According to hybrid DFT (HSE06), Co4Ta2O9 (space group P-3c1) has a maximum magnitude of the atomic-sphere moment μ(Co) of 2.61 μ_B. Measurements on Co4Ta2O9 (P-3c1) find an ordered moment of 2.74 μB (single crystal, for Co, single-crystal neutron diffraction at 15 K). According to DFT (r2SCAN), ScZn12/6H-SiC(0001) has a specific interface energy γ_i of 1.66 J/m^2. According to r2SCAN+U, MnAgAs2O7 (space group C2, No. 5) has a magnetic moment of 0.0 μB per atom. At the HSE06+SOC level, positive charge carriers (holes) in Zn3CdTe4 (space group P-43m, No. 215) shows a (S²σ/τ)_max at room temperature of 5.8 ×10¹⁰ W/(m K² s), a (S²σ/τ)_max at T = 600 K of 16 ×10¹⁰ W/(m K² s) and a (S²σ/τ)_max at T = 900 K of 31 ×10¹⁰ W/(m K² s). At the DFT (r2SCAN) level, Pa2CH2 (space group P-3m1, No. 164) shows an occupation n_6d per Pa atom of 2.8, an occupation n_5f per Pa atom of 1.5, a barycentre of the filled part of the Pa 5f band referenced to the Fermi energy of -1.61 eV, an occupation n_2p per C atom of 2.9, a barycentre of the filled part of the C 2p band referenced to the Fermi energy of -2.75 eV and an occupation n_1s per H atom of 1.0. At the r2SCAN+SOC level, K2H2Se (space group C2/c, No. 15) shows a valence-band spin-splitting energy of 0.00 meV, a k-linear spin-splitting coefficient of the valence band of 0.00 eV Å, a spin-orbit-induced spin splitting in the conduction band of 0.00 meV and a CB spin-splitting coefficient α of 0.00 eV Å. At the r2SCAN with spin-orbit coupling, self-consistent level, Fe3Ge (space group I4/mmm, No. 139) shows a magnetic anisotropy energy density K calculated self-consistently with r²SCAN of 1.26 MJ/m³ and a MCA energy per magnetic atom calculated self-consistently with r²SCAN of 0.128 meV. At the r2SCAN+SOC level, conduction-band electrons in Bi4CaO9 (space group P2/c, No. 13) shows a thermoelectric power (TEP) at 600 K with doping of 1e+18 per cubic centimetre of -636 uV/K, a thermoelectric power (TEP) at 600 K with doping of 1e+19 per cubic centimetre of -438 uV/K, a thermoelectric power (TEP) at 600 K with doping of 1e+20 per cubic centimetre of -248 uV/K and a thermoelectric power (TEP) at 600 K with doping of 1e+21 per cubic centimetre of -99 uV/K.